Calculated properties

We ran r2SCAN on TiZn2Ga in P4/mmm and found that its energy above hull is 0.0 meV/atom, its cohesive energy is 2.99 eV/atom, its states at Fermi level is 0.34 per eV per atom, its unenhanced Sommerfeld coefficient is 3.24 mJ/(mol K²) and its density is 7.04 g/cm³.
We ran r2SCAN+rVV10 on melt-quenched amorphous La$_{0.61}$Al$_{0.29}$Ba$_{0.1}$O$_{0.87}$N$_{0.39}$ (remark: a learned potential made the glass) and found that its vibrational entropy at 300 K is 2.92 k_B per atom and its zero-point energy is 58.6 meV/atom.
We ran r2SCAN on the Mg-Fe-Rh compound MgFeRh$_{2}$ in P4/mmm and found that its energy above hull is 33 meV/atom, its cohesive energy is 4.69 eV/atom, its states at Fermi level is 0.33 per eV per atom, its unenhanced Sommerfeld coefficient is 3.12 mJ/(mol K²) and its density is 8.55 g/cm³.
We ran PBEsol+DMFT on the Pt-Ni-Cu compound Pt$_{3}$Ni$_{4}$Cu in I4/mmm (at 10 GPa) and found that its electronic heat capacity coefficient γ is 48.776 mJ/(mol K²).
When the Rh-Zr-Ga compound Rh$_{2}$ZrGa in I4/mmm is calculated with r2SCAN, the energy above hull is 0.0 meV/atom, the cohesive energy is 5.80 eV/atom, the states at Fermi level is 0.26 per eV per atom, the unenhanced Sommerfeld coefficient is 2.40 mJ/(mol K²) and the density is 9.82 g/cm³.
We ran PBEsol on MgHfO$_{3}$ (magnesium hafnate) in R3c and found that its lowest optical phonon at the zone centre (negative if imaginary) is 158.0 cm⁻¹, its mean linear thermal expansion coefficient at 300 K is 7.185 10⁻⁶/K, its mean Grüneisen parameter at 300 K is 1.304, its heat capacity at constant pressure at 300 K is 96.10 J/(mol K) and its entropy at 298.15 K is 88.80 J/(mol K).
We ran PBEsol+DMFT on the lanthanum nickel palladium arsenide LaNiPdAs$_{2}$ in I$\bar{4}$m2 (+1.5% (110) biaxial strain, out-of-plane dimension fixed) and found that its electronic heat capacity coefficient γ is 5.225 mJ/(mol K²).
We ran r2SCAN on the scandium manganese rhodium germanide Sc$_{3}$Mn$_{2}$RhGe$_{3}$ in Amm2 and found that its energy above hull is 0.0 meV/atom, its cohesive energy is 4.78 eV/atom, its states at Fermi level is 0.40 per eV per atom, its unenhanced Sommerfeld coefficient is 8.37 mJ/(mol K²) and its density is 6.11 g/cm³.
When Zr5NiPt2 in P-4m2 is calculated with PBEsol+DMFT, the electronic heat capacity coefficient γ is 18.608 mJ/(mol K²).
When Ni2WC8N8 in I4/mcm, #140 is calculated with r2SCAN, the isochoric heat capacity (50 K) is 48 J/(mol K), the isochoric heat capacity (100 K) is 122 J/(mol K), the isochoric heat capacity (200 K) is 249 J/(mol K), the isochoric heat capacity (298 K) is 317 J/(mol K), the isochoric heat capacity (600 K) is 390 J/(mol K) and the isochoric heat capacity (1000 K) is 428 J/(mol K).
We ran PBEsol+DMFT on the Ti-Fe-Ni-Al compound TiFeNiAl in F$\bar{4}$3m (under biaxial strain of +3% in the (001) plane) and found that its electronic heat capacity coefficient γ is 11.780 mJ/(mol K²).
When the manganese copper germanide Mn$_{2}$Cu$_{3}$Ge in P6$_{3}$/mmc is calculated with r2SCAN, the energy above hull is 0.0 meV/atom, the cohesive energy is 3.79 eV/atom, the states at Fermi level is 0.34 per eV per atom, the unenhanced Sommerfeld coefficient is 4.86 mJ/(mol K²) and the density is 7.71 g/cm³.
When the zirconium nitride Zr$_{4}$N$_{5}$ in C2/m is calculated with r2SCAN, harmonic, the ratio of the lowest phonon gap's upper edge to its lower (1 if there is no gap) by r2SCAN is 1, the zero-point energy by r2SCAN is 66.4 meV per atom and the vibrational entropy at 298 K by r2SCAN is 162.0 J/(mol K).
We ran r2SCAN on the V-W-Cr compound V$_{2}$WCr in F$\bar{4}$3m and found that its energy above hull is 58 meV/atom, its cohesive energy is 5.19 eV/atom, its states at Fermi level is 0.97 per eV per atom, its unenhanced Sommerfeld coefficient is 9.20 mJ/(mol K²), its density is 10.5 g/cm³ and its formation energy with spin-orbit coupling is 0.020 eV/atom.
When the (100) face of Ni-Al compound Ni$_{7}$Al in I4/mmm (3.5 Å slab) is calculated with PBEsol+DMFT, the electronic heat capacity coefficient γ is 262.16 mJ/(mol K²).
We ran r2SCAN on the Ca-Au-Al compound CaAuAl$_{3}$ in I4mm and found that its energy above hull is 0.0 meV/atom, its cohesive energy is 3.80 eV/atom, its states at Fermi level is 0.35 per eV per atom, its unenhanced Sommerfeld coefficient is 4.15 mJ/(mol K²), its density is 5.24 g/cm³ and its formation energy with spin-orbit coupling is -0.558 eV/atom.
When CaNi$_{2}$O$_{3}$(O$_{2}$) in Pmmn is calculated with r2SCAN+U, the vibrational entropy (50 K) is 8.0 J/(mol K), the vibrational entropy (100 K) is 32.0 J/(mol K), the vibrational entropy (200 K) is 91.2 J/(mol K), the vibrational entropy (298 K) is 144.8 J/(mol K), the vibrational entropy (600 K) is 263.2 J/(mol K) and the vibrational entropy (1000 K) is 360.0 J/(mol K).
When TaCo4Cu in F-43m is calculated with PBEsol+DMFT, the electronic heat capacity coefficient γ is 38.790 mJ/(mol K²).
We ran PBEsol+DMFT on Co$_{3}$Ni$_{3}$GeSi$_{5}$ in Pmm2 (under biaxial strain of -1% in the (001) plane) and found that its electronic heat capacity coefficient γ is 30.24 mJ/(mol K²).
When the calcium palladium silicide Ca$_{2}$Pd$_{2}$Si in Immm is calculated with r2SCAN, the energy above hull is 39 meV/atom, the cohesive energy is 4.20 eV/atom, the states at Fermi level is 0.43 per eV per atom, the unenhanced Sommerfeld coefficient is 5.00 mJ/(mol K²) and the density is 5.15 g/cm³.
We ran PBEsol+DMFT on the cobalt rhodium antimonide CoRhSb$_{4}$ in Pc and found that its electronic heat capacity coefficient γ is 1.776 mJ/(mol K²).
We ran PBEsol+DMFT on the (111) face of L12 Co$_{3}$Pd (8.3 Å slab) and found that its electronic heat capacity coefficient γ is 152.96 mJ/(mol K²).
When melt-quenched amorphous C$_{20}$H$_{16}$N$_{28}$Si$_{36}$ (mass density 2.019 g cm⁻³) is calculated with r2SCAN+rVV10 (remark: a learned potential made the glass), the vibrational entropy at 300 K is 1.189 k_B per atom and the zero-point energy is 135 meV/atom.
We ran r2SCAN, quasi-harmonic to first order, at constant pressure, with the electrons' part, if any on the strontium calcium aluminum oxide SrCa$_{3}$Al$_{6}$O$_{12}$ in R3m and found that its heat capacity at constant pressure at 300 K by r2SCAN is 387 J/(mol K).
We ran PBEsol+DMFT on B19 NbPt and found that its electronic heat capacity coefficient γ is 4.228 mJ/(mol K²).
We ran r2SCAN on Y3AsP2 in I4/mmm and found that its energy above hull is 6 meV/atom, its cohesive energy is 5.51 eV/atom, its states at Fermi level is 0.08 per eV per atom, its unenhanced Sommerfeld coefficient is 1.08 mJ/(mol K²) and its density is 4.75 g/cm³.
When the Y-Mg-Pd compound Y$_{3}$MgPd$_{3}$ in Cmcm is calculated with r2SCAN, the energy above hull is 41 meV/atom, the cohesive energy is 4.55 eV/atom, the states at Fermi level is 0.66 per eV per atom, the unenhanced Sommerfeld coefficient is 10.92 mJ/(mol K²) and the density is 6.53 g/cm³.
When the Mo-Ni-Pt compound MoNi$_{3}$Pt in P$\bar{1}$ is calculated with r2SCAN, the energy above hull is 104 meV/atom, the cohesive energy is 5.10 eV/atom, the states at Fermi level is 1.08 per eV per atom, the unenhanced Sommerfeld coefficient is 12.70 mJ/(mol K²), the density is 12.43 g/cm³ and the formation energy with spin-orbit coupling is -0.050 eV/atom.
When the niobium chromium aluminum boride Nb$_{3}$CrAl$_{2}$B$_{2}$ in P3m1 is calculated with PBEsol+DMFT, the electronic heat capacity coefficient γ is 11.784 mJ/(mol K²).
When Fe9Rh3B4 in Pm is calculated with r2SCAN, the energy above hull is 62 meV/atom, the cohesive energy is 5.39 eV/atom, the states at Fermi level is 0.50 per eV per atom, the unenhanced Sommerfeld coefficient is 18.7 mJ/(mol K²) and the density is 8.44 g/cm³.
We ran r2SCAN+U on YFeF5 in C2/c and found that its vibrational entropy (50 K) is 16.8 J/(mol K), its vibrational entropy (100 K) is 56.7 J/(mol K), its vibrational entropy (200 K) is 131.6 J/(mol K), its vibrational entropy (298 K) is 188.3 J/(mol K), its vibrational entropy (600 K) is 301.0 J/(mol K) and its vibrational entropy (1000 K) is 387.8 J/(mol K).
When wurtzite magnesium monosulfide (MgS) (initially wurtzite) is calculated with r2SCAN, the lowest optical phonon at the zone centre (negative if imaginary) is 92.87 cm⁻¹, the mean linear thermal expansion coefficient at 300 K is 4.869 10⁻⁶/K, the mean Grüneisen parameter at 300 K is 0.553, the heat capacity at constant pressure at 300 K is 43.72 J/(mol K) and the entropy at 298.15 K is 50.16 J/(mol K). As measured, MgS (Fm-3m) has a heat capacity of 45.6 J/(mol K) (298.15 K, evaluated compilation) and a standard entropy of 12.03 cal/(mol K) (298 K). As measured, MgS (cubic, Fm-3m) has a linear thermal expansion coefficient of 14.6 10⁻⁶/K.